Calculated properties

Compound & Symmetry & System & Method & Remark & net magnetic moment μ [μ_B/atom] & experimental value \\
\hline
Ba$_{2}$NiPoO$_{6}$ & Fm-3m, no. 225 & - & r2SCAN+U & - & 0.0 & - \\
C14 Laves phase KPb$_{2}$ & - & - & r2SCAN & - & 0.0 & - \\
Tl$_{2}$BiF$_{5}$ & Cmcm, no. 63 & - & r2SCAN & - & 0.0 & - \\
BaBiO2I & Cmcm & - & HSE06 & - & 0.0 & - \\
CeNb$_{2}$O$_{6}$ & Cmmm, no. 65 & - & r2SCAN+U & the magnetic order is undecided & 0.0 & - \\
CaF2·4H2O & P1 & - & r2SCAN+D3 & - & 0.0 & - \\
NbNiPt & Imm2, no. 44 & - & r2SCAN & - & 0.0 & - \\
NiO & - & atomically thin sheet, +1% equibiaxial in-plane strain & MS2 & - & 0.6 & - \\
La$_{4}$Pd$_{12}$Sb & Im-3m, no. 229 & - & r2SCAN & - & 0.0 & - \\
CsMgInSb$_{2}$ & I-4m2, no. 119 & - & r2SCAN+rVV10 & - & 0.0 & - \\
Lu$_{2}$NBr$_{2}$ & R-3m, no. 166 & - & rev-vdW-DF2 & - & 0.0 & - \\
Sr2FeMoO6 & I4/m & - & r2SCAN+U & - & 0.4 & saturation moment per atom 0.3 μB (double perovskite, approximate, low temperature) \\
half-Heusler ScPtBi & - & - & r2SCAN+D4 & - & 0.0 & - \\
BeCO$_{3}$ & Ama2, no. 40 & - & r2SCAN & - & 0.0 & - \\
KNaGa$_{2}$Al$_{2}$ & P4mm, no. 99 & - & r2SCAN & - & 0.0 & - \\
Yb$_{2}$Pb & P6$_{3}$/mmc, no. 194 & - & r2SCAN & - & 0.0 & - \\
Rb6Po2S & P-3m1 & - & r2SCAN & - & 0.0 & - \\
KCuHfTe$_{3}$ & Cmcm, no. 63 & - & PBE & - & 0.0 & - \\
Li$_{2}$GeN$_{2}$ & I-42d, no. 122 & - & r2SCAN+rVV10 & - & 0.0 & - \\
Zr$_{5}$Sn$_{3}$N & P6$_{3}$/mcm, no. 193 & - & r2SCAN & - & 0.0 & - \\
NbO(AsO4) & P4/n & - & r2SCAN & - & 0.0 & - \\
LiMgPdSn-type MnCoNiAl & - & - & HSE06 & - & 1.3 & MnCoNiAl (alloy, Pm-3m): saturation moment per atom 1.17 μB (0 K, VSM at 1.5 T) \\
Na$_{5}$PrW$_{4}$O$_{16}$ & I4$_{1}$/a, no. 88 & - & r2SCAN & 4f moments left out & 0.0 & - \\
BaZnOS & Cmcm, no. 63 & - & r2SCANh & - & 0.0 & - \\